Benchmark for B2 CsCl

Entropy at 300 K
- expt.: 101 J/(mol K) (standard entropy, 298 K)
- expt.: 24.18 cal/(mol K) (standard entropy, 298 K)
- calculated, PET-OMAD-S (machine-learned potential): 102.8 J/(K mol CsCl)
- calculated, LDA: 95.9 J/(K mol CsCl)
- calculated, PBEsol: 102 J/(K mol CsCl)

Longitudinal speed of sound
- expt.: 2.839 km/s (CsCl structure, polycrystal, derived from elastic constants and density, VRH average)
- expt.: 2.809 km/s (CsCl type, 298 K, Hill average from single-crystal constants, ultrasonic pulse)
- expt.: 2.82 km/s (CsCl type, 286 K, Hill average from single-crystal constants, ultrasonic pulse)
- calculated, BLYP: 2.35 km/s
- calculated, rVV10: 3.06 km/s
- calculated, PBE: 2.55 km/s
- calculated, r2SCAN: 2.89 km/s
- calculated, revPBE: 2.17 km/s
- calculated, PBE+D3: 2.75 km/s
- calculated, PBEsol: 2.818 km/s
- calculated, LDA: 3.13 km/s
- calculated, r²SCAN+D3: 2.97 km/s
- calculated, vdW-DF-cx: 2.88 km/s
- calculated, revTPSS: 2.67 km/s
- calculated, LAK: 3.13 km/s
- calculated, SCAN: 3.12 km/s
- calculated, r²SCAN+D3(BJ): 3.014 km/s

C11
- expt.: 36.4 GPa (cesium chloride)
- expt.: 36.8 GPa (B2, single crystal, 298 K)
- calculated, optB88-vdW: 39.1 GPa
- calculated, r²SCANh: 37.4 GPa
- calculated, PBE0: 34.6 GPa
- calculated, B3LYP: 31.6 GPa
- calculated, PBEsol: 37.63 GPa
- calculated, PBE: 32.5 GPa
- calculated, HSE06: 34.4 GPa
- calculated, rVV10: 40.5 GPa
- calculated, r2SCAN: 37.21 GPa
- calculated, PBE+D3: 35.4 GPa
- calculated, BLYP: 29 GPa
- calculated, optB86b-vdW: 38.9 GPa
- calculated, LDA: 44.48 GPa
- calculated, PBE+D3(BJ): 34.98 GPa

Electronic dielectric constant
- expt.: 2.6 (square of refractive index)
- expt.: 2.63 (290 K)
- expt.: 2.62 (optical frequencies)
- calculated, r²SCAN+rVV10: 2.79
- calculated, r²SCAN+rVV10 shifted to the HSE06 gap: 2.84
- calculated, HSE06: 2.63
- calculated, LDA: 3.17
- calculated, HSE06+D3: 2.76
- calculated, PBE+D3(BJ): 2.741
- calculated, PBEsol: 2.978
- calculated, r²SCANh: 2.67
- calculated, PBE: 2.74
- calculated, HSEsol: 2.79
- calculated, PBE0: 2.63
- calculated, r²SCAN, on the r²SCAN+D4 structure: 2.72
- calculated, r2SCAN: 2.72
- calculated, RPBE: 2.49

Heat capacity at 300 K
- expt.: 12.58 cal/(mol K) (heat capacity, 273 to 293 K)
- expt.: 52.46 J/(mol K) (heat capacity, cubic)
- expt.: 52.44 J/(mol K) (heat capacity, 298 K)
- expt.: 52.6 J/(mol K) (heat capacity, 298 K)
- calculated, PBEsol, quasi-harmonic to first order, at constant pressure, with the electrons' part, if any: 54.6 J/(K mol CsCl)
- calculated, PBEsol: 54.16 J/(K mol CsCl)
- calculated, PET-OMAD-S (machine-learned potential): 54.46 J/(K mol CsCl)
- calculated, LDA: 52.36 J/(K mol CsCl)

Lattice thermal conductivity at 300 K
- expt.: 0.95 W/(m K) (thermal conductivity, CsCl structure, 298 K)
- expt.: 1 W/(m K) (thermal conductivity, 300 K)
- calculated, r²SCAN+rVV10: 1.3 W/(m K)

Transverse speed of sound
- expt.: 1.576 km/s (CsCl type, 293 K, Hill average from single-crystal constants, ultrasonic pulse)
- calculated, vdW-DF3-opt2: 1.73 km/s
- calculated, revPBE: 1.13 km/s
- calculated, rev-vdW-DF2: 1.7 km/s
- calculated, r²SCAN+D3: 1.72 km/s
- calculated, r2SCAN: 1.66 km/s
- calculated, AM05: 1.42 km/s
- calculated, optB86b-vdW: 1.72 km/s
- calculated, optB88-vdW: 1.72 km/s
- calculated, vdW-DF-cx: 1.71 km/s
- calculated, vdW-DF2: 1.62 km/s
- calculated, BLYP: 1.23 km/s
- calculated, PBE: 1.41 km/s
- calculated, PBEsol: 1.614 km/s
- calculated, LDA: 1.78 km/s

Poisson's ratio
- expt.: 0.27 (cubic, polycrystal, 293 K)
- expt.: 0.266 (CsCl type, 298 K, Hill average from single-crystal constants, ultrasonic pulse)
- expt.: 0.264 (isotropic value compiled from measured elastic data)
- expt.: 0.265 (CsCl type, 286 K, Hill average from single-crystal constants, ultrasonic pulse)
- calculated, RPBE: 0.326
- calculated, BEEF-vdW: 0.278
- calculated, r2SCAN: 0.251
- calculated, PBEsol: 0.255
- calculated, revTPSS: 0.236
- calculated, BLYP: 0.311
- calculated, PBE0: 0.268
- calculated, rVV10: 0.265
- calculated, optB88-vdW: 0.253
- calculated, AM05: 0.265
- calculated, HSE06: 0.272
- calculated, PBE: 0.28
- calculated, LDA: 0.261
- calculated, optB86b-vdW: 0.245

Young's modulus
- expt.: 25 GPa (cubic, 293 K, polycrystal average from single-crystal data)
- calculated, r2SCAN: 27.3 GPa
- calculated, vdW-DF3-opt2: 30.9 GPa
- calculated, rev-vdW-DF2: 29.1 GPa
- calculated, revPBE+D3: 20.5 GPa
- calculated, optB88-vdW: 29.9 GPa
- calculated, HSE06: 21.4 GPa
- calculated, PBE: 19.15 GPa
- calculated, HSEsol: 27.8 GPa
- calculated, r²SCAN+D3(BJ): 31.13 GPa
- calculated, revPBE: 11.5 GPa
- calculated, LDA: 35.74 GPa
- calculated, optB86b-vdW: 30.1 GPa
- calculated, SevenNet-0 (machine-learned potential): 14.96 GPa
- calculated, PBE0: 21.9 GPa

Debye temperature
- expt.: 166 K
- expt.: 174 K (CsCl type, calorimetric)
- expt.: 161.3 K (CsCl type, 286 K, from elastic constants, Hill average from single-crystal constants)
- calculated, LDA: 187 K
- calculated, HSE06: 148 K
- calculated, PET-OMAD-S (machine-learned potential): 163 K
- calculated, MS2: 160 K
- calculated, PBE0: 150 K
- calculated, optB88-vdW: 174 K
- calculated, LAK: 176 K
- calculated, PBEsol: 165.6 K
- calculated, revPBE: 97.1 K
- calculated, r2SCAN: 167 K
- calculated, r²SCAN+D4: 170 K
- calculated, B3LYP: 133 K
- calculated, PBE: 140.1 K
- calculated, HSEsol: 167 K